With r2SCAN, we obtain for SrZrPd₂Sb₂ in P-3m1 a quadrupole coupling size (Zr) of 23.9 MHz, a highest NQR line (Zr) of 7.17 MHz, a field gradient Vzz (Pd) of 2.49 ×10²¹ V/m², a field gradient's asymmetry (Pd) of 0.00, a quadrupole coupling size (Pd) of 39.8 MHz and a highest NQR line (Pd) of 11.9 MHz.
Calculations on C₁₆H₁₄Cl₂N₄OZn in P-1 with r²SCAN+rVV10 yield a volume of 10.7 Å³ per atom.
With OFR2, we obtain for infinite-layer CaFeO₂ in P4/mmm a volume of 11.4 Å³ per atom. Measurements on it find a volume of 12.69 Å³/atom (diffraction).
Calculations on the 237Np nuclear gamma resonance (NGR) spectrum of UNpSbN₂ in I4mm with r2SCAN yield an isomer shift against NpAl2 (Np) of -2 mm/s.
Calculations on Ti₄InC₂ in R-3m with r2SCAN yield a mean Bader charge (Ti) of 1.27 e, a mean Bader charge (In) of -0.84 e and a mean Bader charge (C) of -2.11 e.
With r2SCAN, we obtain for Zr6In2N in Fm-3m a volume of 20.3 Å³ per atom.
With r2SCAN, we obtain for ferroelectric strontium bismuth tantalate a spontaneous polarisation of 38.4 μC/cm², a switching barrier upper bound of 4.1 meV/atom, a polar well depth upper bound of 4.1 meV/atom, an ideal switching field upper bound of 1.9 MV/cm and a non-polar reference's energy above the crystal of 4.1 meV/atom. Measurements on SrBi2Ta2O9 (Cmc21) find a spontaneous polarisation of 19 μC/cm².
Calculations on Na₃Y₂PuS₆ in C2/m with r²SCAN shifted to the HSE06 gap yield a refractive index at long wavelengths of 2.13, an electronic permittivity of 4.52, a refractive index at 589 nm of 2.20, a birefringence at long wavelengths of 0.137, a birefringence at 589 nm of 0.169 and an onset of direct absorption at 1 per μm of 2.96 eV.
Calculations on La₂Pt₂Pd₄B in I4/mmm ((001)-plane biaxial strain: +2%) with PET-MAD-S 1.6 (machine-learned potential) yield an energy relative to the unstrained cell of 7.099 meV/atom and a mean in-plane stress, positive in tension of 3.172 GPa.
With r2SCAN, we obtain for Sc₃As₂S in Immm a highest phonon frequency of 282 cm-1, a mean phonon frequency of 199 cm-1, a Debye temperature of the mean phonon frequency of 381 K, a widest phonon gap of 0 cm-1, a zero point energy of 36.9 meV/atom and an isochoric specific heat at 298 K of 0.436 J/(g K).
Calculations on electron transport in In₅GaF₈ in I-4 with HSE06 + SOC yield a Seebeck coefficient at 300 K (doping 1e+18 per cm³) of -540 μV/K, a Seebeck coefficient at 300 K (doping 1e+19 per cm³) of -343 μV/K, a Seebeck coefficient at 300 K (doping 1e+20 per cm³) of -160 μV/K and a Seebeck coefficient at 300 K (doping 1e+21 per cm³) of -44 μV/K.
With HSE06, we obtain for a random alloy of AgAlTe1.792S0.208 in I-42d a calculated band gap with spin-orbit coupling of 1.91 eV, a calculated gap bowing of 2.01 eV and a bowing with spin-orbit coupling of 1.92 eV.
Calculations on Ni2Zn2Ge in P-3m1 with SevenNet-0 (machine-learned potential) yield a volume of 13.9 Å³ per atom.
With r2SCAN, we obtain for Li₂CdSiO₄ in Pnma an isochoric specific heat at 298 K of 0.632 J/(g K).
Calculations on Tl₂SrNpS₄ in P2/m with r²SCAN+rVV10 yield an energy above hull of 34 meV/atom, a cohesive energy of 4.47 eV/atom, a density of 6.49 g/cm³ and a formation energy with spin-orbit coupling of -1.438 eV/atom.
Calculations on KYZnCl₆ in P312 with PBEsol yield a static dielectric constant of 7.7.
With r2SCAN, we obtain for thortveitite-type indium disilicate a highest polar longitudinal frequency of 1214 cm-1.
Calculations on Zr₃Pt₂NiGe₃ in P3m1 with PBEsol yield a hole mass (harmonic mean over directions) of 0.643 m_e, a shear modulus (Hill average) of 68.96 GPa, a Young's modulus (Hill average) of 180.2 GPa, an elastic constant C11 of 249.1 GPa and an elastic constant C12 of 111.6 GPa.
Calculations on V₂Rh₃Cu in P2/m with r2SCAN yield a calculated band gap of 0.00 eV.
With r²SCAN shifted to the HSE06 gap, we obtain for BaCa2F6 in C2/m an onset of direct absorption at 1 per μm of 8.49 eV, a calculated onset above band gap of 0.16 eV, an onset of direct absorption at 10 per μm of 9.60 eV, a direct absorption at 589 nm of 0.00 per μm and an efficiency of an ideal solar cell 0.5 μm thick by direct absorption of 0.0 %.
Calculations on YScPt₂Ga₄ in Amm2 with r2SCAN yield an elastic constant (C11) of 159 GPa, an elastic constant (C12) of 117 GPa, an elastic constant (C13) of 66.7 GPa, an elastic constant (C22) of 215 GPa, an elastic constant (C23) of 81.6 GPa and an elastic constant (C33) of 221 GPa.
With r²SCAN with HSE06 band edges, we obtain for Cl_O in gold(III) oxide (Au₂O₃) in Fdd2 (position 8a, x/a = 0, y/b = 0, z/c = 0.06) an emission width at 300 K (hole capture at charge 0) of 0.21 eV.
With HSEsol, we obtain for BeAl₂SnN₄ in Pmn2₁ a formation energy of -1.02 eV per atom.
With r²SCAN+rVV10, we obtain for a (112)-oriented surface of C₁₃H₇NF₄ in P-1 a surface energy of 0.12 J/m².